Simulation summary

## Fe5NiRh3Ga (Amm2), double counting: fixed, bands: pbesol, kelvin: 600
PBEsol+DMFT at 600 K with a fixed double counting, paramagnetic results
PM-state E_gap (DMFT): 0.0 eV
maximum single-axis long-lived local moment of the paramagnetic phase from DMFT: 2.72 Bohr magnetons
highest DMFT-calculated instantaneous local moment along the quantization axis: 2.89 Bohr magnetons

## Lu2Co3Ru (P63/mmc)
PBEsol+DMFT at 600 K with a fixed double counting, paramagnetic results
PM-state E_gap (DMFT): 0.0 eV
DMFT quasiparticle mass enhancement m*/mb: 1.56
linear specific-heat coefficient γ (DMFT, per f.u.): 26.4 mJ/(mol K²)
DMFT instantaneous local magnetic moment: 1.528 Bohr magnetons
long-lived local magnetic moment (DMFT): 0.39 Bohr magnetons

## GdCoGa5 (P4/mmm, No. 123)
PBEsol+DMFT at 600 K with a fixed double counting, paramagnetic results
PM-state E_gap (DMFT): 0.0 eV
DMFT quasiparticle mass enhancement m*/mb: 1.12
linear specific-heat coefficient γ (DMFT, per f.u.): 4.8 mJ/(mol K²)
highest DMFT-calculated instantaneous local moment along the quantization axis: 1.37 Bohr magnetons
maximum single-axis long-lived local moment of the paramagnetic phase from DMFT: 0.08 Bohr magnetons

## TiMoMn2 (Fm-3m, No. 225), j: 1.1, double counting: fixed, bands: r2scan, kelvin: 600
r2SCAN+DMFT at 600 K with J = 1.1 eV and a fixed double counting, paramagnetic results
PM-state E_gap (DMFT): 0.0 eV
DMFT quasiparticle mass enhancement m*/mb: 1.26
linear specific-heat coefficient γ (DMFT, per f.u.): 3.0 mJ/(mol K²)
maximum single-axis long-lived local moment of the paramagnetic phase from DMFT: 0.12 Bohr magnetons
highest DMFT-calculated instantaneous local moment along the quantization axis: 1.99 Bohr magnetons

## V2Mn3Al (P-3m1, No. 164), double counting: fixed, bands: pbesol, kelvin: 600
PBEsol+DMFT at 600 K with a fixed double counting, paramagnetic results
PM-state E_gap (DMFT): 0.0 eV
DMFT quasiparticle mass enhancement m*/mb: 1.50
linear specific-heat coefficient γ (DMFT, per f.u.): 18.3 mJ/(mol K²)
maximum single-axis long-lived local moment of the paramagnetic phase from DMFT: 0.60 Bohr magnetons
highest DMFT-calculated instantaneous local moment along the quantization axis: 2.00 Bohr magnetons

## Ir3Sn7 (Im-3m, No. 229)
PBEsol+DMFT at 600 K with a fixed double counting, paramagnetic results
PM-state E_gap (DMFT): 0.0 eV
DMFT quasiparticle mass enhancement m*/mb: 1.03
linear specific-heat coefficient γ (DMFT, per f.u.): 4.4 mJ/(mol K²)
DMFT instantaneous local magnetic moment: 1.253 Bohr magnetons
long-lived local magnetic moment (DMFT): 0.00 Bohr magnetons

## Hf3TiN (C2/m, No. 12)
PBEsol+DMFT at 600 K with a fixed double counting, paramagnetic results
PM-state E_gap (DMFT): 0.0 eV
DMFT quasiparticle mass enhancement m*/mb: 1.07
linear specific-heat coefficient γ (DMFT, per f.u.): 14.5 mJ/(mol K²)
highest DMFT-calculated instantaneous local moment along the quantization axis: 1.57 Bohr magnetons
maximum single-axis long-lived local moment of the paramagnetic phase from DMFT: 0.17 Bohr magnetons

## Ni2BeSi2 (P-3m1), double counting: fixed, bands: pbesol, kelvin: 600
PBEsol+DMFT at 600 K with a fixed double counting, paramagnetic results
PM-state E_gap (DMFT): 0.0 eV
DMFT quasiparticle mass enhancement m*/mb: 1.10
linear specific-heat coefficient γ (DMFT, per f.u.): 2.7 mJ/(mol K²)
maximum single-axis long-lived local moment of the paramagnetic phase from DMFT: 0.01 Bohr magnetons
highest DMFT-calculated instantaneous local moment along the quantization axis: 0.93 Bohr magnetons

## CoPd7S2 (P1, No. 1), double counting: fixed, bands: pbesol, kelvin: 600
PBEsol+DMFT at 600 K with a fixed double counting, paramagnetic results
PM-state E_gap (DMFT): 0.0 eV
maximum single-axis long-lived local moment of the paramagnetic phase from DMFT: 1.63 Bohr magnetons
highest DMFT-calculated instantaneous local moment along the quantization axis: 1.88 Bohr magnetons

## MnTh2N3 (Immm, No. 71), double counting: following, bands: r2scan, kelvin: 600
r2SCAN+DMFT at 600 K, paramagnetic results
PM-state E_gap (DMFT): 0.0 eV
long-lived local magnetic moment (DMFT): 1.99 Bohr magnetons
DMFT instantaneous local magnetic moment: 2.56 Bohr magnetons

## ZrTaTe4 (P-3m1, No. 164)
PBEsol+DMFT at 600 K with a fixed double counting, paramagnetic results
PM-state E_gap (DMFT): 0.0 eV
DMFT quasiparticle mass enhancement m*/mb: 1.10
linear specific-heat coefficient γ (DMFT, per f.u.): 10.0 mJ/(mol K²)
highest DMFT-calculated instantaneous local moment along the quantization axis: 1.73 Bohr magnetons
maximum single-axis long-lived local moment of the paramagnetic phase from DMFT: 0.20 Bohr magnetons

## La8Fe4Ti4As3N12S (P4mm), double counting: fixed, bands: pbesol, kelvin: 600
PBEsol+DMFT at 600 K with a fixed double counting, paramagnetic results
PM-state E_gap (DMFT): 0.0 eV
maximum single-axis long-lived local moment of the paramagnetic phase from DMFT: 2.02 Bohr magnetons
highest DMFT-calculated instantaneous local moment along the quantization axis: 2.47 Bohr magnetons

## kagome FeSn, double counting: following, bands: r2scan, kelvin: 600
r2SCAN+DMFT at 600 K, paramagnetic results
PM-state E_gap (DMFT): 0.0 eV
maximum single-axis long-lived local moment of the paramagnetic phase from DMFT: 1.66 Bohr magnetons
highest DMFT-calculated instantaneous local moment along the quantization axis: 2.28 Bohr magnetons
expt.: FeSn (P6/mmm): band gap 0 eV (metallic, no gap)

## Y2Pd12Ge7 (P-3, No. 147)
PBEsol+DMFT at 600 K with a fixed double counting, paramagnetic results
PM-state E_gap (DMFT): 0.0 eV
DMFT quasiparticle mass enhancement m*/mb: 1.02
linear specific-heat coefficient γ (DMFT, per f.u.): 14.1 mJ/(mol K²)
highest DMFT-calculated instantaneous local moment along the quantization axis: 0.75 Bohr magnetons
maximum single-axis long-lived local moment of the paramagnetic phase from DMFT: 0.02 Bohr magnetons

## orthorhombic MnAl6
PBEsol+DMFT at 600 K with a fixed double counting, paramagnetic results
PM-state E_gap (DMFT): 0.0 eV
DMFT quasiparticle mass enhancement m*/mb: 1.25
linear specific-heat coefficient γ (DMFT, per f.u.): 5.8 mJ/(mol K²)
highest DMFT-calculated instantaneous local moment along the quantization axis: 1.92 Bohr magnetons
maximum single-axis long-lived local moment of the paramagnetic phase from DMFT: 0.28 Bohr magnetons
expt.: band gap 0 eV (metallic, no gap)

## NiPd5In2 (P4/mmm), double counting: following, kelvin: 600
PBEsol+DMFT at 600 K, paramagnetic results
PM-state E_gap (DMFT): 0.0 eV
DMFT quasiparticle mass enhancement m*/mb: 4.60
linear specific-heat coefficient γ (DMFT, per f.u.): 49.2 mJ/(mol K²)
maximum single-axis long-lived local moment of the paramagnetic phase from DMFT: 0.90 Bohr magnetons
highest DMFT-calculated instantaneous local moment along the quantization axis: 1.18 Bohr magnetons

## Ti15CrC16 (Im-3m), double counting: fixed, bands: pbesol, kelvin: 600
PBEsol+DMFT at 600 K with a fixed double counting, paramagnetic results
PM-state E_gap (DMFT): 0.0 eV
DMFT quasiparticle mass enhancement m*/mb: 1.49
linear specific-heat coefficient γ (DMFT, per f.u.): 38.5 mJ/(mol K²)
maximum single-axis long-lived local moment of the paramagnetic phase from DMFT: 1.11 Bohr magnetons
highest DMFT-calculated instantaneous local moment along the quantization axis: 2.14 Bohr magnetons

## Ti4MoGe3 (I4/mcm, No. 140)
PBEsol+DMFT at 600 K with a fixed double counting, paramagnetic results
PM-state E_gap (DMFT): 0.0 eV
DMFT quasiparticle mass enhancement m*/mb: 1.20
linear specific-heat coefficient γ (DMFT, per f.u.): 12.2 mJ/(mol K²)
highest DMFT-calculated instantaneous local moment along the quantization axis: 1.75 Bohr magnetons
maximum single-axis long-lived local moment of the paramagnetic phase from DMFT: 0.16 Bohr magnetons

## Fe7Pd4Ga (P-3m1, No. 164), double counting: fixed, bands: pbesol, kelvin: 600
PBEsol+DMFT at 600 K with a fixed double counting, paramagnetic results
PM-state E_gap (DMFT): 0.0 eV
maximum single-axis long-lived local moment of the paramagnetic phase from DMFT: 2.73 Bohr magnetons
highest DMFT-calculated instantaneous local moment along the quantization axis: 2.87 Bohr magnetons

## YFe2Si2 (I4/mmm, No. 139), u: 6.5, double counting: fixed, bands: pbesol, kelvin: 600
PBEsol+DMFT at 600 K with U = 6.5 eV and a fixed double counting, paramagnetic results
PM-state E_gap (DMFT): 0.0 eV
DMFT quasiparticle mass enhancement m*/mb: 1.42
linear specific-heat coefficient γ (DMFT, per f.u.): 14.6 mJ/(mol K²)
maximum single-axis long-lived local moment of the paramagnetic phase from DMFT: 0.37 Bohr magnetons
highest DMFT-calculated instantaneous local moment along the quantization axis: 1.71 Bohr magnetons

## MnRhAs (P-62m, No. 189)
PBEsol+DMFT at 600 K with a fixed double counting, paramagnetic results
PM-state E_gap (DMFT): 0.0 eV
highest DMFT-calculated instantaneous local moment along the quantization axis: 3.74 Bohr magnetons
maximum single-axis long-lived local moment of the paramagnetic phase from DMFT: 3.60 Bohr magnetons

## Ti5VCrBi (Pmm2, No. 25), double counting: fixed, bands: pbesol, kelvin: 300
PBEsol+DMFT at 300 K with a fixed double counting, paramagnetic results
PM-state E_gap (DMFT): 0.0 eV
DMFT quasiparticle mass enhancement m*/mb: 1.99
linear specific-heat coefficient γ (DMFT, per f.u.): 72.9 mJ/(mol K²)
maximum single-axis long-lived local moment of the paramagnetic phase from DMFT: 1.58 Bohr magnetons
highest DMFT-calculated instantaneous local moment along the quantization axis: 2.77 Bohr magnetons

## NbNi (R-3m, No. 166)
PBEsol+DMFT at 600 K with a fixed double counting, paramagnetic results
PM-state E_gap (DMFT): 0.0 eV
DMFT quasiparticle mass enhancement m*/mb: 1.26
linear specific-heat coefficient γ (DMFT, per f.u.): 6.5 mJ/(mol K²)
highest DMFT-calculated instantaneous local moment along the quantization axis: 1.78 Bohr magnetons
maximum single-axis long-lived local moment of the paramagnetic phase from DMFT: 0.23 Bohr magnetons

## Fe4AlGe (C2/m)
PBEsol+DMFT at 600 K with a fixed double counting, paramagnetic results
PM-state E_gap (DMFT): 0.0 eV
highest DMFT-calculated instantaneous local moment along the quantization axis: 2.30 Bohr magnetons
maximum single-axis long-lived local moment of the paramagnetic phase from DMFT: 1.80 Bohr magnetons